Calculated properties

Within r²SCAN, HfPt₆Al [P4/mmm] is found to have a reflectance (450 nm) of 59 %, a reflectance (550 nm) of 55 %, a reflectance (633 nm) of 61 % and a reflectance (650 nm) of 62 %.

Ga replacing Sn in 4H-SnS₂ (in the growth that favours it most) was studied in r²SCAN+rVV10 with HSE06 band edges, where its formation energy with Fermi level at valence band top (charge +1) equals 1.08 eV, its formation energy with Fermi level at valence band top (charge 0) equals 1.47 eV and its formation energy with Fermi level at valence band top (charge -1) equals 2.23 eV.

LaPd₂GaGe [P4/nmm] was studied in r²SCAN (remark: metallic, and in good metals electrons carry most of the heat), where its bulk over shear modulus equals 3.99, its longitudinal sound speed equals 4.24 km/s, its transverse sound speed equals 1.84 km/s, its mean sound speed equals 2.08 km/s, its Debye temperature equals 230 K and its minimum lattice thermal conductivity equals 0.61 W/(m K).

Cs₄V₂Se₇ [C2/m] was studied in r²SCAN+rVV10 shifted to the HSE06 gap, where its refractive index at 589 nm (at 34° from c) equals 1.69, its refractive index at 589 nm (along b) equals 2.42 and its refractive index at 589 nm (at 15° from a) equals 3.15.

The (0 1 0) surface of CuGeF₆ [P1̄] (F-terminated, with 2 F beneath, from the bulk band edges) was studied in HSE06, where its surface ionization energy equals 10.70 eV.

BiTa₇O₁₉ [P6̄c2] was studied in the Bethe-Salpeter equation (on r²SCAN's bands), where its binding energy of the lowest singlet exciton by the Bethe-Salpeter equation equals 0.503 eV, its height of the lowest singlet exciton above the lowest triplet equals 60.8 meV, its best-polarised oscillator strength of the first bright exciton equals 0.4 per nm³, its total oscillator strength of the first bright exciton equals 0.14 per nm³, its separation of the lowest singlet from the first that isn't dark equals 67 meV and its height of the first bright exciton above the lowest singlet equals 149 meV.

Nb₄AuC₂O [P6̄m2] was studied in r²SCAN, where its plasma frequency equals 4.53 eV, its rms Fermi velocity equals 5.27 ×10⁵ m/s, its resistivity times mean free path equals 13.2 ×10⁻¹⁶ Ω m², its lowest plasma frequency equals 2.85 eV, its highest plasma frequency equals 5.17 eV and its resistivity times mean free path along best axis equals 10.1 ×10⁻¹⁶ Ω m².

Mn2OF3 [Pnma] was studied in r²SCAN+U, where its hole mass (along b) equals 2.8 m_e and its hole mass (along a) equals 29 m_e.

Sr2Au3Al5 [Ibam] was studied in r²SCAN, where its resistivity times mean free path along worst axis equals 20.3 ×10⁻¹⁶ Ω m².

Bi₄SeS₂ [R3̄m] was studied in r²SCAN+rVV10, where its plasma frequency equals 1.33 eV, its rms Fermi velocity equals 4.18 ×10⁵ m/s, its resistivity times mean free path equals 127 ×10⁻¹⁶ Ω m², its lowest plasma frequency equals 0.84 eV, its highest plasma frequency equals 1.52 eV and its resistivity times mean free path along best axis equals 97.8 ×10⁻¹⁶ Ω m².

Within MS0, Ba₂CaMgCd₂P₂As₂ [Cm] is found to have an energy of formation of -0.91 eV/atom.

Within r²SCAN, PdTeSe [Pmn2₁] is found to have a states at Fermi level with spin-orbit coupling of 0.45 per eV per atom.

Eu₂Be₂GeO₇ [P4̄2₁m] was studied in r²SCAN, where its mean Bader charge (Eu) equals 2.14 e, its mean Bader charge (Be) equals 1.75 e, its mean Bader charge (Ge) equals 2.48 e and its mean Bader charge (O) equals -1.47 e.

Within HSE06, ordered Sr₂Cd₀.₅Hg₀.₅As₂ [Cm] (+1% biaxial strain in the (001) plane) (remark: without LO-TO splitting) is found to have a top optical phonon of 173 cm-1.

amorphous 19.8Ta₂O₅-37.1WO₃-22.8BaO-20.4TiO₂ (mol%) was studied in r²SCAN+rVV10 (remark: a learned potential made the glass), where its density equals 5.98 g/cm³.

Within r²SCAN, MnZnGa [Cmcm] is found to have an electrons per atom (filled shells, Mn 3d) of 5.8, a band centre from the Fermi level (filled shells, Mn 3d) of -2.80 eV, an electrons per atom (filled shells, Zn 3d) of 9.9, a band centre from the Fermi level (filled shells, Zn 3d) of -7.88 eV, an electrons per atom (filled shells, Ga 4s) of 1.4 and a band centre from the Fermi level (filled shells, Ga 4s) of -6.96 eV.

CaMg₈Ga₄ [I4/mmm] was studied in r²SCAN, where its states at the Fermi level per eV per atom of its element (Ca 3d) equals 0.46, its states at the Fermi level per eV per atom of its element (Ga 4s) equals 0.095 and its states at the Fermi level per eV per atom of its element (Ga 4p) equals 0.40.

Within r²SCAN, HfN [P6₃/mmc] is found to have a volume of 11.6 Å³/atom. Experiment gives HfN (Fm-3m) a volume of 11.53 Å³/atom (diffraction).

NaEuRhH6 [F-43m] was studied in HSE06, where its calculated band gap equals 1.49 eV.

HgMnBr₃ [C2/m] was studied in r²SCAN+U+rVV10, where its mean field temperature equals 59 K, its Curie Weiss temperature equals -52 K, its magnon bandwidth equals 6.6 meV and its fastest magnon speed equals 4.7 km/s.

CuHg2GaSe4 [I-42m] (temperature: 300) was studied in Boltzmann equation in r²SCAN, where its mean width of the phonons, as a share of their frequency, at 300 K by the Boltzmann equation in r2SCAN equals 5.30 % and its share of the lattice thermal conductivity that is tunnelling between modes at 300 K by the Boltzmann equation in r2SCAN equals 10.00 %.

FeTiSbO₆ [P3̄1c] was studied in r²SCAN+U, where its electrons per atom (filled shells, Sb 5p) equals 1.0, its band centre from the valence band top (filled shells, Sb 5p) equals -4.63 eV, its electrons per atom (filled shells, O 2p) equals 5.0 and its band centre from the valence band top (filled shells, O 2p) equals -2.47 eV.

Within r²SCAN+rVV10, Hg8Cd3TiTe12 [P1] is found to have a density of 7.05 g/cm³, an energy above competing phases of 58 meV/atom and a cohesive energy of 2.14 eV/atom.

SmAgSi [P6̄2m] was studied in r²SCAN, where its nearest neighbours (Ag–Si) equals 2.73 Å and its nearest neighbours (Sm–Si) equals 2.97 Å.